First-principles data

According to r2SCAN+rVV10 with HSE06 band edges, a S vacancy in Zn3In2S6 (P3m1, trigonal) (under growth conditions most conducive to the defect, on the 1a site at (0, 0, 0.56)) (remark: further charges may be stable; The perfect crystal gains by a distortion that a defect or a carrier set off in another calculation, so it is probably unstable at 0 K, and these numbers are for the undistorted form) has a defect formation energy at mid-gap of 1.56 eV.
At the r2SCAN+rVV10 level, anti-PbCl2-type Cs2S shows a conduction-band density-of-states effective mass of 0.34 m_0, an effective density of states for electrons at T = 300 K of 5.1e+18 cm⁻³, a gap to the next-higher conduction band of 0.08 eV, a m_h of 2.3 m_0, a DOS effective mass m*_DOS (holes) of 3.6 m_0 and a valence-band effective DOS at 300 K of 1.7e+20 cm⁻³.
At the r2SCAN+rVV10 with HSE06 band edges level, a Ba2OTe(001)/TmN(100) heterostructure (remark: 4f levels left out) shows an E_v(film) - E_v(substrate) of -0.665 eV and an E_c(film) - E_c(substrate) of 0.815 eV.
According to HSE, In2BiSe (R-3m, rhombohedral) (with the lattice vectors of In2BiTe) has a density of states N(E) averaged over approximately E_F ± 0.2 eV of 0.368 states/eV per atom and a Fermi velocity averaged over the Fermi surface of 9.593 10⁵ m/s.
According to HSE06 + spin-orbit coupling, CB electrons in LiCa3SbO6 (R-3c, rhombohedral) has a maximum power factor divided by relaxation time at 300 K of 2.7 ×10¹⁰ W/(m K² s), a maximum power factor divided by relaxation time at 600 K of 7.5 ×10¹⁰ W/(m K² s) and a maximum power factor divided by relaxation time at 900 K of 13 ×10¹⁰ W/(m K² s).
According to PET-MAD-S 1.6+D3(BJ) (machine-learned potential), AlRhF6 (R-3, rhombohedral) has a compression modulus of 57 GPa.
At the HSE03 level, a (11-20)-oriented film of PtFeO2 (thickness: approx. 8 Å, indexing: ordered cell, substitution: Ni for outermost Fe) shows a theoretical energy band gap of 0.0 eV.
At the HSE level, ordered In0.5Ga0.5N (I-42d, tetragonal) shows a theoretical energy band gap of 1.5 eV. As measured, In0.5Ga0.5N (alloy, wurtzite, P63mc) has a band gap of 1.75 eV (film, 295 K, optical absorption).
According to r2SCAN+U, Ca2MnSbO6 (P-1) (at 300 K) has an intragranular κ_lat along the a axis (grain size 100 nm) of 3.8 W/mK, a grain-interior phonon thermal conductivity parallel to b at 100 nm grain size of 3.5 W/mK and an intragrain lattice thermal conductivity along c for a grain size of 100 nm of 4.5 W/mK.
At the r²SCAN level, NbMo5 (Cmmm) shows an intermediate-to-maximum principal plasma frequency ratio of 0.97, a flat-surface solar absorptance of 33 %, a visible light transmittance of a film 10 nm thick of 14 %, a plasmonic figure of merit −ε′/ε″ at 633 nm of 0.05, a R(633 nm) of 61 % and a 633 nm reflectivity contrast between light polarizations of 0 points.
According to r²SCAN, burpalite (Na2CaZrSi2O7F2) has a principal component of the electric field gradient at the calcium site of -6.32 ×10²¹ V/m², an EFG asymmetry parameter η at the Ca site of 0.50, a magnitude of C_Q(Ca) of 6.24 MHz, a highest ν_NQR(Ca) of 1.30 MHz, a principal component of the electric field gradient at the zirconium site of 4.45 ×10²¹ V/m² and an EFG asymmetry parameter η at the Zr site of 0.90.
According to PBEsol+DMFT at 600 K with a fixed double counting, Pd7Se2 (P21/c, monoclinic) has a magnetic-ion contribution to the states at the poorer edge of the DMFT gap (0 if there is no gap or a wide band sets it) of 0.00 %.
At the r2SCAN+rVV10 level, YAg2SnCl8 (P2/m, monoclinic) shows a reflectivity for light of wavelength 450 nm of 11 %, a reflectivity for light of wavelength 550 nm of 9 %, a reflectivity for light of wavelength 633 nm of 8 % and a reflectivity for light of wavelength 650 nm of 7 %.
At the HSE level, BaCaZn2Al2 (P-3m1) shows a lowest q = 0 optical phonon frequency ν_opt (minus sign if imaginary) of 63.43 cm^-1.
At the r²SCAN level, Pr2Sm2O4Se3 (Amm2) shows an average volume of praseodymium atoms by Bader partitioning of 18.2 Å³, an average volume of samarium atoms by Bader partitioning of 16.9 Å³, an average volume of oxygen atoms by Bader partitioning of 14.3 Å³ and an average volume of selenium atoms by Bader partitioning of 30.6 Å³.
At the r²SCAN level, ScZn2Si2 (C2/m, monoclinic) shows a C46 of -10.8 GPa.